molybdenum, +1.5% shear strain between [110] and [001] by r2SCAN → density of states within about 0.2 eV of the Fermi level 0.568 states/eV per atom, mean Fermi velocity 8.325 10⁵ m/s, Drude plasma energy (mean over directions) 8.713 eV, resistivity times mean free path, ρλ (mean over directions) 6.168 10⁻¹⁶ Ω m², energy relative to the unstrained cell 1.182 meV/atom, shear stress 1.692 GPa [experimental value: Mo (Im-3m): product of resistivity and mean free path 6.2 10⁻¹⁶ Ω m² (film, 295 K, by Fuchs' model, Fuchs-Sondheimer fit of resistivity against thickness); unstrained Mo (Im-3m): plasma energy 7.46 eV (Drude fit by eye to infrared optical constants)]
AlIn (P4/mmm) by LDA → volume 20.6 Å³ per atom
LiCd₂Te₂F₁₃ (No. 1) by r2SCAN+D4 → energy of formation -2.41 eV per atom
ordered ZnSe₀.₅Te₀.₅ (No. 160), Sb_Zn (next to 1 Se and 3 Te), 1 in 14 by r2SCAN → lattice constant a 4.167 Å, lattice constant c 20.99 Å, mean distance from the doped site to its 4 nearest neighbours 2.930 Å, change in volume per atom 2.728 %
zinc-blende cadmium selenide by PBEsol → volume 28.2 Å³ per atom [experimental value: CdSe (P63mc): volume 28.05 Å³/atom (diffraction)]
ordered LiSr₀.₅Ca₀.₅H₃ (No. 123) by r2SCAN+rVV10 → density 2.43 g/cm³, energy above competing phases 20 meV/atom, cohesive energy 2.74 eV/atom
iron(II) oxide (No. 14) by r2SCAN+U → density 5.79 g/cm³, energy above competing phases 16 meV/atom [experimental value: FeO (wüstite, NaCl type, Fm-3m): density 5.7 g/cm³ (iron-deficient Fe1-xO)]
MgSc2O4 (Pnma) by r2SCAN → mean electron mass 2.13 electron masses
KTcO(PO₄) (No. 33) by r2SCAN → energy of formation -2.20 eV per atom
barium manganese arsenide (No. 139), +1% biaxial strain in the (001) plane by LAK → theoretical band gap 0.36 eV [experimental value: unstrained BaMn2As2 (I4/mmm): band gap 0.86 eV (single crystal, infrared transmission)]
C in Al15Ga33N48 at +2% strain by HSE (32% exact exchange) → energy over the unstrained binaries 12 meV per cation
zinc-blende GaAs (F-43m), at 4 GPa by HSE06@PBE → theoretical smallest direct gap 1.719 eV [experimental value: GaAs (F-43m) at ambient pressure: band gap 1.43 eV (bulk)]
OsTeS (No. 198) by vdW-DF3-opt2 → volume 18.5 Å³ per atom
ordered Cs₀.₅K₀.₅H (No. 164) by r2SCAN+rVV10 → net moment 0.00 μB per atom
Ge₂Sc₂Te₅ (No. 164), +1.5% uniaxial strain along [0001], other dimensions held by B3LYP → theoretical band gap 1.56 eV
wurtzite-derived Mg2SbN3 (Cmc21) by HSE06 → net moment 0.00 μB per atom